| Crystal | Space group | Case | measured | Theory | Volume [Å³ per atom] |
|---|---|---|---|---|---|
| cubic GaP | - | ε_biax = -0.75% in the (001) plane | unstrained GaP (F-43m): volume 20.24 Å³/atom (diffraction) | rSCAN | 20.4 |
| Au₂ThF₆ | P6̄2m | - | - | r2SCAN | 14.8 |
| D022 TiAl₃ | - | uniaxial strain ε = +1% along [110] | - | PBEsol | 15.7 |
| rock-salt ScAs | Fm-3m | - | volume 20.39 Å³/atom (diffraction) | PBEsol | 19.9 |